[r²SCAN] Sc3AlSi2 (Immm): elastic modulus c44 = 65.9 GPa, elastic modulus c55 = 43.4 GPa, elastic modulus c66 = 105 GPa
[r²SCAN+rVV10] cubic Ca₂P (No. 225): unscreened Drude plasma frequency ħω_p = 3.41 eV, energy of the lowest plasmon mode = 1.18 eV, interband threshold energy Eib = 1.41 eV, transparency bandwidth above the plasmon resonance = 0.24 eV, solar absorptivity of the opaque material = 69 %, daylight transmission at 10 nm thickness = 69 %
[r²SCAN] tetragonal Sn₄ZnAg₃Ba₂ (No. 115): Fermi-level density of states g(EF) in the presence of SOC = 0.40 per eV per atom
[r²SCAN] monoclinic Pu₃FeTl₂O₁₂ (No. 12): magnetisation μ0M = 0.38 T
[HSE06 with spin–orbit coupling] orthorhombic AuLaBaTeSe₂ (No. 63), hole transport: thermoelectric power at 900 K and a carrier density of 1e+18 cm⁻³ = 618 μV/K, thermoelectric power at 900 K and a carrier density of 1e+19 cm⁻³ = 420 μV/K, thermoelectric power at 900 K and a carrier density of 1e+20 cm⁻³ = 229 μV/K, thermoelectric power at 900 K and a carrier density of 1e+21 cm⁻³ = 80 μV/K
[r²SCAN] A15 AuNb₃: average volume of niobium atoms by Bader partitioning = 16.1 Å^3, average volume of gold atoms by Bader partitioning = 22.7 Å^3
[r²SCAN] monoclinic In₆Ag₅ (No. 12): L* = 92, a* (CIELAB colour) = 2, b* (CIELAB color) = 1, chroma (C*ab) = 2
[r²SCAN] tetragonal Al₁₁ZnTi₄ (No. 99): a-axis lattice constant = 3.884 Å, lattice parameter c = 16.42 Å
[r²SCAN+D4] hexagonal BiF₃ (No. 194): mean atomic volume = 12.1 Å³/atom; vs expt.: BiF3 (Fm-3m): volume = 12.10 Å³/atom (295 K, diffraction)
[r²SCAN] tetragonal Al₈Cr₄Ho (No. 139): TMF (4f moments excluded) = 2790 K, Curie-Weiss temperature ΘCW (4f moments not included) = -1560 K, magnon energy bandwidth = 601 meV
[r²SCAN] hexagonal NiSc₆P₂ (No. 189): magnetisation μ0M = 0.32 T, spin polarisation at the Fermi level = 56 %
[r²SCAN] cubic Fe₄MnTa (No. 216): reflectance (λ = 450 nm) = 55 %, reflectance (λ = 550 nm) = 62 %, reflectance (λ = 633 nm) = 61 %, reflectance (λ = 650 nm) = 60 %
[EAM (force field)] tetragonal Au₃FeTi₄ (No. 123), biaxial ε∥ = -1.5%, (110) plane: energy relative to the unstrained structure = 2.465 meV/atom, mean in-plane normal stress in the tension-positive convention = -1.611 GPa
[r²SCAN] orthorhombic Sn₆PbCe₃ (No. 65): DOS at the Fermi level = 0.65 per eV per atom
[r²SCAN+U] tetragonal TaNiSr₂O₆ (No. 87): volume dependence of the magnetic moment, ∂ln m/∂ln V = 2.35, bulk modulus under hydrostatic loading = 160 GPa
[r²SCAN] orthorhombic AlIn₂P₃ (No. 44), temperature: 300: c-axis κ_lat at room temperature from first-principles Boltzmann transport (r²SCAN) = 29.82 W/(m·K)
[AM05] TiNiSb (F-43m): a-axis lattice constant = 5.867 Å; vs expt.: a = 5.872 Å (diffraction)
[r²SCAN+U] triclinic TiMn₃La₄O₁₂ (No. 2): modulus of rigidity = 66.5 GPa, E-modulus = 174 GPa, Poisson's ratio = 0.31, ρ = 6.36 g/cc, bulk modulus under hydrostatic loading = 147 GPa, universal anisotropy = 0.58
[r²SCAN] tetragonal Ru₂Mg₂Ge (No. 127): average interband dielectric loss factor ε″ over the 800–2500 nm band = 17
[HISS+SOC] trigonal Ga₂PSb (No. 156), P3m1 atomic arrangement with 38% mixed pairs (remark: doubtful: it includes the strain energy of another functional's geometry): energy relative to the P3m1 ordering with 25% unlike pairs = 2.045 meV/atom
[vdW-DF-cx] trigonal SnHf₂S₂Se₄ (No. 156), -1% [112̄0] uniaxial strain: calculated bandgap = 0.23 eV
[r²SCAN] TlIn2F4 (P1): Tl 6s orbital occupancy per atom = 1.8, DOS-weighted average of E − E_VBM over occupied Tl 6s states = -4.23 eV, Tl 6p orbital occupancy per atom = 0.6, DOS-weighted average of E − E_VBM over occupied Tl 6p states = -4.09 eV, In 5s orbital occupancy per atom = 1.1, DOS-weighted average of E − E_VBM over occupied In 5s states = -3.11 eV
[r²SCAN+U] Zn3FeO4 (P21): mean atomic volume = 11.9 Å³/atom
[GGA-PBEsol] orthorhombic HfSe₂ (No. 29): modulus of rigidity (Hill average) = 37.09 GPa, Hill Young's modulus EH = 97.01 GPa, νH = 0.308, polycrystalline longitudinal sound velocity = 3.982 km s⁻¹, vt (polycrystal) = 2.097 km s⁻¹
[r²SCAN+U] MnAl2Sb2(PO4)6 (P21/c): magnetic moment per atom = 0.14 μB per atom
[r²SCAN] rhombohedral ZnIrNiSr (No. 160): resistivity × MFP, worst axis = 55.4 ×10⁻¹⁶ Ω m²
[r²SCAN+rVV10] triclinic C₂₀H₈CoN₆S₈ (No. 2): magnetic moment per atom = 0.02 μB per atom
[r²SCAN] orthorhombic In₂Sr₃Ge (No. 63), (010) facet, Sr termination above 2 Sr: outward shift δz of outer Sr atoms with respect to mid-slab = -0.02 Å
[N12-SX] Mo₂SSeTe₂, ultrathin sheet (remark: doubtful): electron affinity (EA) = 3.50 eV
[r²SCAN] monoclinic Mo₂FeS₄ (No. 15): distance to the convex hull = 69 meV/atom, cohesive energy per atom = 4.73 eV/atom, ρ = 5.42 g/cc
[HSE] trigonal Sn₆N₆TeS₂ (No. 162): calculated bandgap = 0.00 eV
[r²SCAN+SOC] monoclinic Ta₃Ti₂Si₄ (No. 14): enthalpy of formation = -0.70 eV/atom